First-principles data

With r2SCAN+rVV10 shifted to the HSE06 gap, we obtain for SrSn3S4 (strontium tin sulfide) in Pm a refractive index at 589 nm (along a) of 3.55, a refractive index at 589 nm (perpendicular to the ab plane) of 3.67 and a refractive index at 589 nm (along b) of 4.41.
Calculations on In2Ga2AsSb3 in P4mm with PBEsol yield a formation energy of 0.1 eV per atom.
Calculations on a Nb-on-Mo substitution (NbMo) in Ni2Mo3O8 (nickel molybdenum oxide) in P63mc (1 in 6) with PBE0-1/3 (remark: doubtful: the cells may differ in a second way, such as a distortion that only some of them made, so their differences needn't come from the stated change) yield a calculated widest gap near the Fermi level of 2.596 eV, a calculated gap between filled and empty levels of 2.596 eV and a net spin moment of the cell of 7 μB. Experimentally, undoped Ni2Mo3O8 (polar hexagonal A2Mo3O8 (kamiokite type), P63mc) has a band gap of 1.7 eV (single crystal, optical transmittance).
Calculations on Cs2NaCrF6 (cesium sodium chromium fluoride) in Fm-3m with PBEsol+DMFT yield a largest lasting moment of a d shell in the paramagnet of 2.933 μB and a largest instantaneous moment of a d shell of 3.014 μB.
With r²SCAN, we obtain for Sc4CTe2S in P2/m a resistivity times mean free path along worst axis of 73.5 ×10⁻¹⁶ Ω m².
Calculations on a Lu-site vacancy (VLu) in fergusonite LuNbO4 in C2/c with HSE06 yield a transition level above valence band (-1/-3) of 1.42 eV and a transition level below conduction band (-1/-3) of 3.81 eV.
Calculations on free carriers (electrons) in tetragonal inverse spinel Mg2SnO4 with r2SCAN+SOC yield a highest power factor over relaxation time (600 K) of 6.7 ×10¹⁰ W/(m K² s) and a highest power factor over relaxation time (900 K) of 12 ×10¹⁰ W/(m K² s).
With r2SCAN+SOC, we obtain for Cu2ZnGeSe2S2 in Fmm2 (remark: The undoped crystal's own electrons and holes change the coefficient by 10 μV/K or more up to 10¹⁸ per cm³ at 600 K and up to 10¹⁹ at 900 K, and the second set's often at heavier doping and lower temperature too. Those values, of which some even have their sign reversed, hang on the gap, and on giving electrons and holes the same relaxation time. r2SCAN usually makes a gap too narrow. HSE06 gives these bands a gap of 1.13 eV) a undoped Seebeck coefficient (a, 600 K) of -75 μV/K, a undoped Seebeck coefficient (a, 900 K) of -47 μV/K, a undoped Seebeck coefficient (b, 300 K) of -677 μV/K, a undoped Seebeck coefficient (b, 600 K) of -355 μV/K and a undoped Seebeck coefficient (b, 900 K) of -246 μV/K.
With r2SCAN+rVV10, we obtain for amorphous Bi17.9Ga15.6Te5.4O61.1 (remark: a learned potential made the glass) a density of 6.80 g/cm³.
Calculations on LaTiSiGe2 in I-4m2 with PET-OMat-S (machine-learned potential) yield a lowest optical phonon at the zone centre (negative if imaginary) of 115.2 cm⁻¹.
With r²SCAN, we obtain for the Ag-In-Ga compound Ag6In3Ga2 in P-1 a formation energy of 0.0 eV per atom.
Calculations on Y2Ti4Cu3N3 in C2/c with r²SCAN yield a field gradient Vzz (Y) of 3.56 ×10²¹ V/m² and a field gradient's asymmetry (Y) of 0.25.
With r²SCAN, we obtain for the (10-1) surface of YWN3 in P21/m (ending in N over Y) a surface energy of 1.2 J/m².
Calculations on the Pt-In compound Pt2In3 in P-3m1 with r²SCAN yield a phonon-limited resistivity at 300 K of 9 μΩ cm.
Calculations on the Hf-Co compound Hf5Co4 in C2/m with r²SCAN yield a resistivity times mean free path along worst axis of 20.7 ×10⁻¹⁶ Ω m².
Calculations on the Mn-Co compound MnCo2 in Cmcm with r²SCAN yield a mean interband ε2 from 800 to 2500 nm of 29.
With r2SCAN+SOC, we obtain for C34H42Cl2N2 in P-1 a valence spin splitting of 0.00 meV, a valence spin splitting coefficient α of 0.00 eV Å, a conduction spin splitting of 0.00 meV and a conduction spin splitting coefficient α of 0.00 eV Å.
With r²SCAN, we obtain for Ga5Al in I4/mcm a field gradient Vzz (Al) of 0.64 ×10²¹ V/m², a field gradient's asymmetry (Al) of 0.00, a quadrupole coupling size (Al) of 2.26 MHz and a highest NQR line (Al) of 0.679 MHz.
With r²SCAN, we obtain for the W-Ir-Pt compound W2Ir9Pt in P4/mmm a colour CIELAB (L*) of 86, a colour CIELAB (a*) of -1, a colour CIELAB (b*) of 2 and a colour CIELAB (C*) of 2.
With r²SCAN, we obtain for the Zr-Ti-Al compound ZrTiAl4 in F-43m a states at the Fermi level per eV per atom of its element (Zr 4d) of 0.45, a states at the Fermi level per eV per atom of its element (Ti 3d) of 0.59 and a states at the Fermi level per eV per atom of its element (Al 3p) of 0.019.
With HSE06, we obtain for InAsS3Se in P1 (on the lattice of InPS3Se) an elastic Debye temperature of 190.7 K.
Calculations on BeCdSi2Bi4 in I-4 with r²SCAN (remark: without LO-TO splitting) yield a highest zone-center phonon of 403 cm⁻¹.
With LDA, we obtain for a vanadium-on-Hf substitution in HfSnSe2Te2 in P-3m1 (1 in 4) (remark: doubtful) a net spin moment of the cell of 1.397 μB.
With r²SCAN, we obtain for CeSn3 in Pm-3m a magnetic moment of 0.3 μB per atom.